{"compound": "RhNiHg₂", "space_group": "P4/mmm", "method": "LDA", "remark": "without LO-TO splitting", "top zone-centre optical mode [cm⁻¹]": 212}
{"compound": "Pt₃Cu₂", "space_group": "R3̄m", "system": "at 8 GPa", "method": "HSE06", "remark": "without LO-TO splitting", "top zone-centre optical mode [cm⁻¹]": 252}
{"compound": "YPtF₇", "space_group": "P2₁", "method": "r2SCAN0", "remark": "without LO-TO splitting", "top zone-centre optical mode [cm⁻¹]": 690}
{"compound": "ilmenite-type magnesium titanate", "experiment": "highest zone-centre phonon = 714 cm⁻¹ (powder, 293 K, Raman spectroscopy)", "method": "r2SCAN", "remark": "without LO-TO splitting", "top zone-centre optical mode [cm⁻¹]": 715}
{"compound": "LiRhS₂", "space_group": "P3̄m1", "method": "r2SCAN", "remark": "without LO-TO splitting", "top zone-centre optical mode [cm⁻¹]": 324}
{"compound": "Sn₃Se₄", "space_group": "C2/m", "method": "PET-OMAD-S (machine-learned potential)", "remark": "without LO-TO splitting", "top zone-centre optical mode [cm⁻¹]": 189}
{"compound": "Pb₃S₂Se", "space_group": "Immm", "method": "r2SCAN", "remark": "without LO-TO splitting", "top zone-centre optical mode [cm⁻¹]": 202}
{"compound": "omega-phase niobium", "system": "+3% uniaxial strain along [1-100]", "method": "LDA", "remark": "without LO-TO splitting", "top zone-centre optical mode [cm⁻¹]": 198}
{"compound": "Ca2AgF6", "space_group": "P-1", "method": "r2SCAN", "remark": "without LO-TO splitting", "top zone-centre optical mode [cm⁻¹]": 408}
{"compound": "CdAl₂GeN₄", "space_group": "I4̄2m", "method": "PBEsol", "remark": "without LO-TO splitting", "top zone-centre optical mode [cm⁻¹]": 720}
{"compound": "CaMgPH", "space_group": "P4/nmm", "method": "LDA+SOC", "remark": "without LO-TO splitting", "top zone-centre optical mode [cm⁻¹]": 948}
{"compound": "Cd₃ZnS₄", "space_group": "I4̄2m", "method": "r2SCAN", "remark": "without LO-TO splitting", "top zone-centre optical mode [cm⁻¹]": 302}
{"compound": "Hf₂V₃Co", "space_group": "R3̄m", "method": "MACE-MPA-0 (machine-learned potential)", "remark": "without LO-TO splitting", "top zone-centre optical mode [cm⁻¹]": 183}
{"compound": "GaSeCl", "space_group": "P2₁/m", "method": "HSE06+D3", "remark": "without LO-TO splitting", "top zone-centre optical mode [cm⁻¹]": 426}
{"compound": "gadolinium orthoferrite perovskite", "experiment": "highest zone-centre phonon = 640.5 cm⁻¹ (powder, 80 K, Raman)", "method": "LDA", "remark": "without LO-TO splitting", "top zone-centre optical mode [cm⁻¹]": 630}
{"compound": "NaInF₂Cl₂", "space_group": "P4/mmm", "method": "PBEsol", "remark": "without LO-TO splitting", "top zone-centre optical mode [cm⁻¹]": 547}